Calculated properties

Q: What does r2SCAN give for manganese aluminum germanide [Pnma]?
A: The B$_0$ is 71 GPa.

Q: What does r2SCAN give for SrAgGe [P-6m2]?
A: The single-crystal elastic constant C11 is 115 GPa, the single-crystal elastic constant C12 is 34.4 GPa, the single-crystal elastic constant C13 is 38.7 GPa, the single-crystal elastic constant C33 is 38.6 GPa and the single-crystal elastic constant C44 is 29.5 GPa.

Q: What does r2SCAN give for Sc$_2$NiPt [P4/mmm]?
A: The computed bandgap is 0.00 eV.

Q: What does r2SCAN give for WCoNiRu [Pmmm]?
A: The atomic volume is 12.5 A^3/atom.

Q: What does LDA give for Cu$_2$CdGeSe$_2$S$_2$ [Fmm2]?
A: The median energy of optical excitations is 3.041 eV and the formation energy referenced to the I-42m phases of Cu$_2$CdGeSe$_4$ and Cu$_2$CdGeS$_4$ is 6.759 meV atom⁻¹.

Task: estimate the r²SCAN+rVV10 result for BaGd$_2$Cl$_8$ [C2/m].
Answer: width of the fully spin-polarized energy window below the VBM 0.03 eV and opposite-spin conduction band edge above the CBM 0.80 eV

Q: What does PBEsol give for Cs$_5$AuAs$_2$(11-20) [R-3m] (12.3 Å film)?
A: The CBM depth below vacuum is 1.58 eV.

Q: What does r2SCAN give for KPt(PO$_4$)$_2$ [P-3]?
A: The μ_0M_s is 0.071 T and the Fermi-level spin polarization is -65 %.

Task: estimate the r2SCAN result for ThPb [P4/mmm].
Answer: atomic volume 30.1 A^3/atom
Experimentally, ThPb (I41/amd) has a volume of 29.15 Å³/atom (diffraction).

Task: estimate the a dielectric-dependent hybrid+SOC result for β-Al0.75In0.5Ga0.75O3/β-Al0.5Ga1.5O3 on β-Ga2O3(−201) (remark: this method failed a lab check: barrier for holes).
Answer: valence band lineup (first layer measured from the second layer) 0.311 eV

Q: What does HSE06 give for chalcopyrite zinc silicon diphosphide (+0.8% biaxial strain in the (001) plane)?
A: The computed direct band gap is 1.916 eV, the hole eff. mass (directional harmonic avg.) is 0.292 m0, the E(ε) − E(0) is 1.081 meV atom⁻¹ and the mean in-plane normal stress in the tension-positive convention is 1.123 GPa.
Measurements on unstrained ZnSiP2 (I-42d) find a smallest direct gap of 2.96 eV (298 K) and a hole mass of 0.4 m_e (300 K, Hall effect).

Q: What does r2SCAN give for V2MnCoIr2Al2 [P-4m2]?
A: The modulus of the V atomic spin moment with SO coupling is 0.94 Bohr magnetons, the modulus of the Mn atomic spin moment with SO coupling is 2.96 Bohr magnetons, the modulus of the Co atomic spin moment with SO coupling is 1.58 Bohr magnetons and the total spin magnetic moment with spin-orbit coupling is 0.40 μB per formula unit.

Q: What does Boltzmann equation in r²SCAN give for SiO2 [R32] (temperature: 600)?
A: The mean phonon Γ/ω at 600 K (r2SCAN BTE) is 9.00 %.

Q: What does r²SCAN+rVV10 give for ordered LaSb$_{0.8}$P$_{0.2}$ [I4/mmm]?
A: The computed band gap with SOC is 0.00 eV.

Task: estimate the r²SCAN+rVV10 result for Cs$_3$TlAu$_6$S$_5$ [P31m].
Answer: conduction-band effective mass parallel to the ab plane 0.91 m0 and c-axis electron effective mass 0.88 m0

Task: estimate the r2SCAN result for sodium hexafluorostannate(IV) [P4$_2$/mnm].
Answer: centroid of the Na-projected phonon DOS 201 cm⁻¹, centroid of the Sn-projected phonon DOS 217 cm⁻¹ and centroid of the F-projected phonon DOS 292 cm⁻¹

Q: What does phonons alone in PBEsol, at 300 K give for ScTi$_2$N$_3$ [P-3m1]?
A: The electron λ$_{mfp}$(300 K) is 5.7 nm.

Q: What does r²SCAN with HSE06 band edges give for an Er contact to Cd$_2$SeTe(110) (remark: this method failed a lab check: a barrier's change between two contacts on one III–V crystal; this method failed a lab check: a barrier's change between two nitrides or other such compounds on Si or Ge; 4f levels left out)?
A: The Schottky barrier height for electrons is -0.52 eV and the Schottky barrier height for holes is 1.61 eV.

Task: estimate the HISS result for ordered Mg$_{0.5}$Cd$_{0.5}$SiP$_2$ [I-4].
Answer: wavenumber of the lowest-lying optical phonon at the Brillouin zone centre (negative if imaginary) 99.54 cm⁻¹

Task: estimate the PET-OMAD-S (machine-learned potential) result for Y4ZrN5 [I4/m].
Answer: formation energy per atom -1.92 eV per atom

Task: estimate the r²SCAN and r²SCAN+rVV10 result for BaSrMgSb$_2$ [Cmc2$_1$].
Answer: optical permittivity ε$_{opt}$ 8.68, ε$_{ion}$ 6.67, refraction index 2.95, birefringence magnitude 0.070, normal-incidence reflectivity from ε$_∞$ 0.243 and electronic polarisability 30.4 Å³ per formula unit

Q: What does LDA give for Ca$_2$CdTeO$_6$ [Fm-3m] (remark: doubtful: it includes the strain energy of another functional's geometry)?
A: The formation energy per atom is -2.10 eV per atom.

Q: What does r2SCAN give for Sr2MgPt3Sb4 [P-4m2]?
A: The atomic volume is 24.1 A^3/atom.

Task: estimate the HSE06 result for K$_2$Zn$_2$Si$_8$O$_{19}$(20-1) [C2] (terminated by O over Zn and O, from the bulk band edges).
Answer: CBM depth below vacuum 2.61 eV